Simulation summary

Task: estimate the r²SCAN result for strontium cadmium aluminum fluoride (SrCdAlF7) (No. 18).
Answer: net magnetic moment 0.00 μB/atom

Task: estimate the HSE06 result for the Cr-Pd compound Cr3Pd (No. 223).
Answer: formation energy 1.18 eV/atom

Q: What does r²SCAN give for Ta5GeB2 (I4/mcm)?
A: The highest phonon frequency is 595 cm-1, the mean phonon frequency is 258 cm-1, the Debye temperature of the mean phonon frequency is 495 K, the widest phonon gap is 148 cm-1, the zero point energy is 48.0 meV/atom and the isochoric specific heat at 298 K is 0.171 J/(g K).
Measurements on Ta5GeB2 (I4/mcm) find a Debye temperature of 348 K (calorimetric, low-temperature heat capacity).

Q: What does r2SCAN+rVV10 give for Ti5Se4 (110) [I4/m] deposited on Mg (0001) [P63/mmc]?
A: The work of separation is 0.80 J/m², the shortest distance across is 2.82 Å and the contact potential is -0.24 eV.

Q: What does r²SCAN give for the Sc-Co-Al compound Sc2Co2Al (No. 71)?
A: The volume is 15.8 Å³/atom.

Q: What does r2SCAN+rVV10 give for F3 Ge1 Tl1 (No. 11)?
A: The electrons per atom (filled shells, Tl 6s) is 1.9, the band centre from the valence band top (filled shells, Tl 6s) is -2.80 eV, the electrons per atom (filled shells, Tl 6p) is 0.5, the band centre from the valence band top (filled shells, Tl 6p) is -3.77 eV, the electrons per atom (filled shells, Ge 4s) is 1.5 and the band centre from the valence band top (filled shells, Ge 4s) is -4.53 eV.

Task: estimate the HSE06, on the structure from r2SCAN+rVV10, of the electrons alone, at long wavelengths result for LiVS2 (P63/mmc).
Answer: refractive index in HSE06 3.154 and birefringence in HSE06 0.950

Task: estimate the HSE06 result for silver chromium hafnium sulfide (AgCrHfS4) (No. 8).
Answer: theoretical band gap 1.76 eV

Q: What does r2SCAN with HSE06 band edges give for a Nb2Se3/GaN (000-1) stack (remark: this method failed its lab check)?
A: The electron barrier is 0.61 eV and the hole barrier is 2.54 eV.

Q: What does r²SCAN give for Sr4NiPtCu2P4 (Imm2) (-1% biaxial strain in the (001) plane)?
A: The lowest optical phonon at the zone centre (negative if imaginary) is 80.49 cm⁻¹.

Q: What does r²SCAN give for barium indium fluoride (BaIn2F8) (No. 12) (evaluated at temperature T = 300 K)?
A: The lattice thermal conductivity within one 100 nm grain (a) is 2.6 W/(m K), the lattice thermal conductivity within one 100 nm grain (b) is 2.0 W/(m K) and the lattice thermal conductivity within one 100 nm grain (c) is 3.0 W/(m K).

Task: estimate the r2SCAN with HSE06 band edges result for antisite Sn on the Cu sublattice (Sn_Cu) in stannite Cu2BeSnS4 (remark: further charges may be stable).
Answer: zero phonon line (electron capture at charge +2) 0.86 eV, relaxation energy (electron capture at charge +2) 0.46 eV, mean phonon energy (electron capture at charge +2) 32 meV, classical barrier to nonradiative capture (electron capture at charge +2) 0.09 eV, emission peak if radiative (electron capture at charge +2) 0.41 eV and emission width at 300 K (electron capture at charge +2) 0.38 eV

Q: What does HSE06 give for B2 S6 Sn1 Ti1 (No. 148) (+0.5% biaxial strain parallel to (0001))?
A: The lattice constant a is 6.010 Å, the lattice constant c is 19.49 Å, the density is 3.110 g/cm³, the mean distance to the nearest neighbour is 1.984 Å, the shortest distance from S to its first shell of neighbours is 1.813 Å and the longest distance from S to its first shell of neighbours is 1.813 Å.

Task: estimate the r2SCAN+rVV10 with HSE06 band edges result for H in an interstitial position (H_i) in antiperovskite Sr3SnO (in the growth environment that most promotes this defect) (remark: further charges may be stable).
Answer: formation energy with Fermi level at valence band top (charge +1) 1.17 eV, formation energy with Fermi level at valence band top (charge 0) 1.31 eV and formation energy with Fermi level at valence band top (charge -1) 1.35 eV

Task: estimate the HSE06 result for antisite S on the Sn sublattice (S_Sn) in 4H-SnS2 (No. 186) (remark: further charges may be stable).
Answer: transition level above valence band (+1/0) 0.25 eV and transition level below conduction band (+1/0) 1.90 eV

Q: What does r²SCAN give for the Ca-Mg-Al compound Ca4Mg49Al6 (No. 150)?
A: The net magnetic moment is 0.00 μB/atom.

Task: estimate the r2SCAN+U result for cubic RbNiF3.
Answer: mean spins with what they induce (Ni) 2 μB

Task: estimate the r2SCAN+rVV10 result for a chemically disordered alloy of GaTeSe (75% Se) (No. 194).
Answer: volume 26.2 Å³/atom

Task: estimate the r²SCAN result for ScCu4Si2 (R-3m).
Answer: plasma frequency 5.32 eV, rms Fermi velocity 6.27 ×10⁵ m/s, resistivity times mean free path 11.2 ×10⁻¹⁶ Ω m², lowest plasma frequency 4.41 eV, highest plasma frequency 5.72 eV and resistivity times mean free path along best axis 9.63 ×10⁻¹⁶ Ω m²

Task: estimate the r²SCAN result for lanthanum manganese ruthenium silicide (La4Mn3RuSi4) (No. 115).
Answer: plasma frequency 1.60 eV, rms Fermi velocity 2.04 ×10⁵ m/s, resistivity times mean free path 43.4 ×10⁻¹⁶ Ω m², lowest plasma frequency 1.57 eV, highest plasma frequency 1.61 eV and resistivity times mean free path along best axis 41.2 ×10⁻¹⁶ Ω m²

Task: estimate the optB88-vdW result for the (001) C1 N4 Sc5 surface (No. 87) (9.0 Å thick film).
Answer: density of states within about 0.2 eV of the Fermi level 0.419 states/eV per atom

Task: estimate the r²SCAN result for the Sc-Hf-Co compound ScHf3Co4 (No. 47).
Answer: states at the Fermi level 0.40 per eV per atom

Task: estimate the TM result for the (100) facet of yttrium palladium arsenide (YPdAs2) (No. 129) (12.0 Å thick film) (remark: doubtful: it includes the strain energy of another functional's geometry).
Answer: surface energy 1.28 J/m2

Q: What does PBEsol give for titanium vanadium silicide (Ti2VSi3) (No. 38) (remark: without LO-TO splitting)?
A: The highest zone-center phonon frequency is 411 cm-1.